Computed values

Calculations on a 2D sheet of GeNi3Te2 (double layer, interlayer rotation 180°, Te at the Ge top site) with PBEsol+DMFT yield an electronic specific heat coefficient of 9.000 mJ/(mol K²).
Calculations on MoRh4Ti5 (space group No. 123) with PBEsol+DMFT yield an electronic specific heat coefficient of 24.71 mJ/(mol K²).
Calculations on ordered VNbMo0.5W0.5P3 (space group No. 146) with PBEsol+DMFT yield an electronic specific heat coefficient of 8.508 mJ/(mol K²).
With PBEsol+DMFT, we obtain for AlGaTi (001) (space group No. 141) (6.0 Å slab) an electronic specific heat coefficient of 4.059 mJ/(mol K²).
With PBEsol+DMFT, we obtain for SrMoO3 (space group Imma) (+4.5% shear strain between [100] and [001]) an electronic specific heat coefficient of 7.370 mJ/(mol K²). When SrMoO3 (Imma) is measured, the Sommerfeld coefficient is 7.9 mJ/(mol K²) (roughly, from the heat capacity, on single crystals).
With PBEsol+DMFT, we obtain for Pd2GaS3 (space group Cm) an electronic specific heat coefficient of 2.730 mJ/(mol K²).
Calculations on SnV (space group No. 166) with PBEsol+DMFT yield an electronic specific heat coefficient of 18.376 mJ/(mol K²).
Calculations on ordered Zr0.5Ti0.5Te2 (space group No. 10) (shear strain of +5.4% between the [010] and [100] directions) with PBEsol+DMFT yield an electronic specific heat coefficient of 2.694 mJ/(mol K²).
Calculations on Cu3Au-type InNi3 (shear strain of +3% between the [001] and [110] directions) with PBEsol+DMFT yield an electronic specific heat coefficient of 26.536 mJ/(mol K²). In the lab, InNi3 (P63/mmc) shows a Sommerfeld coefficient of 51.6 mJ/(mol K²) (with the phonons' share taken from Ni₃Sn, at a low temperature, from the heat capacity, on a sintered polycrystal).
With PBEsol+DMFT, we obtain for Al4Co2IrNi (space group No. 166) an electronic specific heat coefficient of 30.336 mJ/(mol K²).
With PBEsol+DMFT, we obtain for pyrite-type O2Rh (111) (8.3 Å slab) an electronic specific heat coefficient of 9.771 mJ/(mol K²).
Calculations on Fe7V6 (10-11) (space group No. 166) (3.9 Å slab) with PBEsol+DMFT yield an electronic specific heat coefficient of 299.5 mJ/(mol K²).
With PBEsol+DMFT, we obtain for Hf3InTi2 (010) (space group No. 65) (6.6 Å slab) an electronic specific heat coefficient of 39.552 mJ/(mol K²).
With PBEsol+DMFT, we obtain for a slab cut parallel to the (100) plane of Ge2LaPdSi (thickness ≈ 11 Å, indices referred to the ordered cell) an electronic specific heat coefficient of 3.725 mJ/(mol K²).
Calculations on CaCu3O4 (space group No. 65) (uniaxial [010] strain of -1%) with PBEsol+DMFT yield an electronic specific heat coefficient of 25.400 mJ/(mol K²).
Calculations on CoPdInSb (space group Pmn21) with PBEsol+DMFT yield an electronic specific heat coefficient of 5.608 mJ/(mol K²).
With PBEsol+DMFT, we obtain for As2Ni2Ta (space group No. 164) an electronic specific heat coefficient of 6.115 mJ/(mol K²).
Calculations on HfTi3N4 (space group Pmm2) with PBEsol+DMFT yield an electronic specific heat coefficient of 6.824 mJ/(mol K²).
Calculations on TiMo2CN2 (space group P3m1) with PBEsol+DMFT yield an electronic specific heat coefficient of 9.984 mJ/(mol K²).
Calculations on BiCo2MgO6 (space group No. 146) (-1% biaxial strain parallel to (0001)) with PBEsol+DMFT yield an electronic specific heat coefficient of 14.13 mJ/(mol K²).
Calculations on CoIrTa10 (space group No. 12) with PBEsol+DMFT yield an electronic specific heat coefficient of 25.78 mJ/(mol K²).
Calculations on AsTi (space group No. 187) ((0001) biaxial strain, ε∥ = -3%, ε⊥ = 0) with PBEsol+DMFT yield an electronic specific heat coefficient of 9.682 mJ/(mol K²).
With PBEsol+DMFT, we obtain for the (10-10) surface of Co2Ag (space group P-3m1) (4.5 Å film) an electronic specific heat coefficient of 70.50 mJ/(mol K²).
Calculations on a 2D sheet of S6Sn2V (space group No. 148) (1-layer-thick film) with PBEsol+DMFT yield an electronic specific heat coefficient of 12.807 mJ/(mol K²).
Calculations on AgInNi2 (space group No. 123) with PBEsol+DMFT yield an electronic specific heat coefficient of 3.736 mJ/(mol K²).
With PBEsol+DMFT, we obtain for delafossite PdCoO2 (space group R-3m) (+1.5% uniaxial strain along [1-100]) an electronic specific heat coefficient of 1.408 mJ/(mol K²). In experiments on unstrained PdCoO2 (R-3m), the Sommerfeld coefficient is 1.28 mJ/(mol K²).
Calculations on P5Ti4 (space group No. 87) with PBEsol+DMFT yield an electronic specific heat coefficient of 8.145 mJ/(mol K²).
With PBEsol+DMFT, we obtain for L12 Co3Ti (uniaxial ε_[111] = +2.4%, ε⊥ = 0) an electronic specific heat coefficient of 25.032 mJ/(mol K²).
Calculations on Au2PdSb2Sn2 (110) (space group No. 12) (3.9 Å slab) with PBEsol+DMFT yield an electronic specific heat coefficient of 2.863 mJ/(mol K²).
With PBEsol+DMFT, we obtain for CuRuZr4 (space group No. 65) (-1% biaxial strain parallel to (100)) an electronic specific heat coefficient of 8.232 mJ/(mol K²).
Calculations on Al2BaNi2 (space group No. 12) (lattice parameters set to BaNi2Ga2 values) with PBEsol+DMFT yield an electronic specific heat coefficient of 7.960 mJ/(mol K²).
With PBEsol+DMFT, we obtain for Te4VW (space group No. 160) (lattice parameters set to WMoTe4 values) an electronic specific heat coefficient of 19.344 mJ/(mol K²).